Computed values

Ca2AuBi (Amm2) / r2SCAN+rVV10 / average volume per atom: 28.2 A^3/atom
HgK2Te2 (Pbam) / r2SCAN+rVV10 / average volume per atom: 38.2 A^3/atom
LiSe2Sm (R-3m) / r2SCAN+rVV10 / average volume per atom: 23.9 A^3/atom
Br3ClSe (I-43m) / r2SCAN+D4 / average volume per atom: 30.3 A^3/atom
NiP4Si3 (I-42m), -3% biaxial strain in the (001) plane / DFT (PBEsol) / average volume per atom: 16.7 A^3/atom; vs experiment: unstrained NiP4Si3 (I-42m): volume = 17.22 Å³/atom (diffraction)
CMo2Si (Pmm2) / DFT (PBE) / average volume per atom: 13.0 A^3/atom
F4HfO2Zr (C2), no spin / r2SCAN meta-GGA / average volume per atom: 12.9 A^3/atom
SnSrZn (P63/mmc) / DFT (PBE) / average volume per atom: 28.7 A^3/atom